Computed values

With hybrid DFT (HSE06), we obtain for zinc dibromide (I41/acd, no. 142) (remark: it relaxed far from the starting structure) a volume of 35.1 Å³/atom. In experiments on it, the volume is 29.42 Å³/atom (diffraction).